Q: What does a Pourbaix diagram (r2SCAN+U, with tabulated energies of ions and oxides) give for SrCaMn2O6 (Pmn21) (pH: 7)?
A: The ΔG_pbx (pH 7, 1.23 V) is 0.21 eV atom⁻¹, the dissolved plus gaseous atom fraction on an O- and H-free basis (pH = 7, E = 1.23 V) is 50 % and the volume ratio of oxygen-containing solid products to the parent phase at pH 7 and 1.23 V is 0.5.

Task: estimate the a Pourbaix diagram (r2SCAN, with tabulated energies of ions and oxides) result for antiperovskite Sc₃InN (Pm3̄m) (pH: 7).
Answer: ΔG_pbx (pH 7, 1.23 V) 5.49 eV atom⁻¹, dissolved plus gaseous atom fraction on an O- and H-free basis (pH = 7, E = 1.23 V) 20 % and volume ratio of oxygen-containing solid products to the parent phase at pH 7 and 1.23 V 1.7

Q: What does a Pourbaix diagram (r2SCAN, with tabulated energies of ions and oxides) give for Sr₂GaSbO₆ (R3̄) (pH: 7)?
A: The ΔG_pbx (pH 7, 1.23 V) is 0.20 eV atom⁻¹, the dissolved plus gaseous atom fraction on an O- and H-free basis (pH = 7, E = 1.23 V) is 50 % and the volume ratio of oxygen-containing solid products to the parent phase at pH 7 and 1.23 V is 0.5.

Q: What does a Pourbaix diagram (r2SCAN+rVV10, with tabulated energies of ions and oxides) give for CdP2H6I2 (C2/m) (pH: 7)?
A: The ΔG_pbx (pH 7, 1.23 V) is 2.55 eV atom⁻¹, the dissolved plus gaseous atom fraction on an O- and H-free basis (pH = 7, E = 1.23 V) is 100 % and the volume ratio of oxygen-containing solid products to the parent phase at pH 7 and 1.23 V is 0.0.